Computed values

La<sub>2</sub>MgO<sub>6</sub>Si in R-3
functional: DFT-PBEsol
volume per atom: 11 A^3/atom

K2CaMnCl6 in R-3
functional: r2SCAN+U+rVV10
volume per atom: 27 A^3/atom

S<sub>2</sub>SnTa in P-6m2
functional: DFT (r2SCAN)
volume per atom: 21 A^3/atom
experiment: S2SnTa (P63/mmc): volume = 20.49 Å³/atom (diffraction)

AlAsGa<sub>2</sub>P<sub>2</sub> in I-4m2, pressurized to 2 GPa
functional: DFT-PBEsol
volume per atom: 21 A^3/atom

CrPd<sub>2</sub> in Fmmm
functional: DFT-PBEsol
volume per atom: 14 A^3/atom

Al<sub>4</sub>Be<sub>4</sub>C<sub>5</sub> in P-3m1
functional: DFT (r2SCAN)
volume per atom: 9 A^3/atom

B<sub>2</sub>Mn<sub>4</sub>W in Cmmm
functional: DFT (r2SCAN)
volume per atom: 11 A^3/atom

silica in C222<sub>1</sub>
functional: DFT (r2SCAN)
volume per atom: 15 A^3/atom
experiment: volume = 15.08 Å³/atom (diffraction)

Al<sub>3</sub>Zn in P-6m2
functional: DFT (r2SCAN)
volume per atom: 16 A^3/atom

CuGa<sub>2</sub>LaRh in P4/nmm
functional: DFT (r2SCAN)
volume per atom: 19 A^3/atom

CoH<sub>2</sub>Th in P6<sub>3</sub>/mmc
functional: DFT (r2SCAN)
volume per atom: 13 A^3/atom

AcBiCd<sub>2</sub>O<sub>6</sub> in R3, R3 ordering, 50% unlike pairs
functional: hybrid DFT (HSE06)
volume per atom: 15 A^3/atom

mercury indium selenide in I-4
functional: r2SCANh
volume per atom: 29 A^3/atom
experiment: volume = 28.00 Å³/atom (diffraction)

Fe<sub>8</sub>MnNiPt<sub>2</sub> in Pmm2
functional: DFT-PBEsol
remark: doubtful
volume per atom: 12 A^3/atom

Co<sub>7</sub>Fe<sub>2</sub>Pt<sub>3</sub> in Cm, (001) in-plane biaxial strain of -1%
functional: DFT-PBEsol
volume per atom: 12 A^3/atom

TbCu4Ag in F-43m
functional: DFT (r2SCAN)
volume per atom: 15 A^3/atom

bismuth dioxide in C2/c, +2% uniaxial strain parallel to [001]
functional: HISS
volume per atom: 14 A^3/atom
experiment: unstrained BiO2 (C2/c): volume = 13.98 Å³/atom (diffraction)

Ge<sub>2</sub>Pd<sub>2</sub>U in I4/mmm
functional: MACE-MPA-0 (machine-learned potential)
remark: not the ground state
volume per atom: 18 A^3/atom

TiTa3 in Cmcm
functional: DFT-PBEsol
volume per atom: 17 A^3/atom

W2RuC in P-3m1
functional: DFT (r2SCAN)
volume per atom: 13 A^3/atom

cesium dodecaborate in Fm-3
functional: DFT (r2SCAN)
volume per atom: 14 A^3/atom
experiment: volume = 13.80 Å³/atom (diffraction)

Cd<sub>3</sub>Mg<sub>2</sub>S<sub>4</sub>Te in Cm
functional: DFT (r2SCAN)
volume per atom: 26 A^3/atom

Ti<sub>2</sub>V<sub>3</sub> in Fmmm
functional: MACE-MPA-0 (machine-learned potential)
volume per atom: 15 A^3/atom

AgIr<sub>2</sub>Rh<sub>3</sub> in P3m1, -1.5% uniaxial strain parallel to [0001]
functional: SCAN+rVV10
volume per atom: 14 A^3/atom

yttrium orthovanadate in I4<sub>1</sub>/amd
functional: DFT (r2SCAN)
volume per atom: 13 A^3/atom
experiment: volume = 13.28 Å³/atom (diffraction)

antifluorite lithium oxide
functional: rigid-ion Morse (force field)
volume per atom: 8 A^3/atom
experiment: volume = 8.18 Å³/atom (diffraction)

As<sub>2</sub>CoPd<sub>2</sub>Rh in P-4m2
functional: DFT (r2SCAN)
volume per atom: 15 A^3/atom

CsHfHTe2 in P21/m
functional: r2SCAN+rVV10
volume per atom: 31 A^3/atom

Sn2Ge4Te5S in Pm
functional: DFT-PBEsol
volume per atom: 27 A^3/atom

Ag<sub>2</sub>MgSe<sub>4</sub>Si in Pmn2<sub>1</sub>
functional: PET-OMAD-S (machine-learned potential)
volume per atom: 24 A^3/atom

InKO<sub>2</sub> in R-3m
functional: DFT-PBEsol
volume per atom: 17 A^3/atom

Fe<sub>8</sub>H<sub>6</sub>O<sub>15</sub> in C2
functional: r2SCAN+U+rVV10
volume per atom: 9 A^3/atom